First-principles data

HSE gives monoclinic zirconium niobium boride Zr2Nb2B3 (space group C2/m, monoclinic) (with the lattice vectors of Zr2Nb2C3) a computed band gap E_g of 0.00 eV. HISS predicts that tetragonal intermetallic ScHf2Cu3 (space group P4/mmm, tetragonal) has a computed band gap E_g of 0.00 eV. HSE gives NbMo2O6 (space group P42nm) a computed band gap E_g of 0.98 eV. HSE gives triclinic C20H14S2 (space group P-1, triclinic) a computed band gap E_g of 3.04 eV. HSE gives tetragonal iridium indium tin bromide IrIn2SnBr (space group P4/mmm, tetragonal) a computed band gap E_g of 0.27 eV. HSE gives monoclinic lithium mercury neptunium oxide LiHgNpO5 (space group C2/c, monoclinic) a computed band gap E_g of 2.67 eV. DFT-LDA gives La2Zn3Hg3Si2 (space group C2) a computed band gap E_g of 0.00 eV. HSE predicts that orthorhombic intermetallic Nb3W6Ta2Mo (space group Immm, orthorhombic) (under 3 GPa pressure) has a computed band gap E_g of 0.00 eV. r2SCAN+rVV10 predicts that orthorhombic NbTaPo6 (space group Amm2, orthorhombic) has a computed band gap E_g of 0.00 eV. DD-RSH-CAM with spin-orbit coupling gives InNbO4 (space group P2/c) a computed band gap E_g of 5.85 eV. When GaAl2N3 (alloy, P63mc) is measured, the band gap is 4.87 eV (film, optical transmittance and reflectance). WC gives GaAl2N3 (space group Cc) a computed band gap E_g of 3.27 eV. HSE gives tetragonal GeMo2O6 (space group P42/mnm, tetragonal) a computed band gap E_g of 1.00 eV. HSE predicts that Pt2SnSi2 (space group P63/mmc) has a computed band gap E_g of 0.00 eV. r2SCAN-L predicts that monoclinic Ga2Li2S2TeSe (space group C2, monoclinic) has a computed band gap E_g of 2.66 eV. As measured, ZnTe (F-43m) has a band gap of 2.28 eV (zincblende, 300 K). HSE predicts that cubic ZnTe has a computed band gap E_g of 2.24 eV. GGA-PBEsol gives tetragonal dysprosium copper silicide DyCu2Si2 (space group I4/mmm, tetragonal) (under uniaxial strain of +2% in the [001] direction) a computed band gap E_g of 0.00 eV. r2SCAN+D4 predicts that the orthorhombic sodium gold oxide NaAuO2 (100) surface (space group Cmcm, orthorhombic) (5.4 Å thick film) has a computed band gap E_g of 0.70 eV. HSE gives CaGa2Te4 (space group Cccm) a computed band gap E_g of 0.94 eV. an optimally tuned hybrid with spin-orbit coupling gives monoclinic cesium gallium telluride CsGaTe2 (space group C2/c, monoclinic) a computed band gap E_g of 2.52 eV. Measurements on ZrSi2 (Cmcm) at ambient pressure find a band gap of 0 eV (metallic, no gap). HSE gives C49 ZrSi2 (under 20 GPa pressure) a computed band gap E_g of 0.00 eV. GGA-PBEsol predicts that hexagonal potassium yttrium oxide KYO2 (space group P63/mmc, hexagonal) has a computed band gap E_g of 4.12 eV. GW (G₀W₀@r2SCAN) predicts that LaAu2GaO4 (space group C2/m) (on the lattice of LaAu2AlO4) has a computed band gap E_g of 2.03 eV. Experimentally, MgCu2SiS4 (Pmn21) has a band gap of 3.2 eV (powder, UV/Vis/NIR diffuse reflectance). DD-r2SCANH with spin-orbit coupling gives wurtzite-stannite MgCu2SiS4 a computed band gap E_g of 3.43 eV. HISS predicts that orthorhombic Cd4SrSe2S3 (space group Immm, orthorhombic) has a computed band gap E_g of 1.58 eV. HSE predicts that triclinic C16H20N2OS (space group P-1, triclinic) has a computed band gap E_g of 4.07 eV. GW (G₀W₀@r2SCAN) gives monoclinic Al2Ga3AsP3Sb (space group C2, monoclinic) a computed band gap E_g of 1.66 eV. r²SCAN predicts that monoclinic AgGe2O6As (space group C2/c, monoclinic) has a computed band gap E_g of 2.67 eV. r²SCAN predicts that Y2PdPt3Al4 (space group P-4m2) has a computed band gap E_g of 0.00 eV. HSE predicts that tetragonal intermetallic NiIn5 (space group P4/mmm, tetragonal) has a computed band gap E_g of 0.00 eV. r²SCAN predicts that trigonal intermetallic Ti3Re8Al (space group P3m1, trigonal) (-3% biaxial strain parallel to (0001)) has a computed band gap E_g of 0.00 eV. r²SCAN gives tetragonal intermetallic Pd7AuGa2 (space group I4/mmm, tetragonal) a computed band gap E_g of 0.00 eV. HSE gives orthorhombic SrLi2AsH (space group Cmcm, orthorhombic) a computed band gap E_g of 1.87 eV.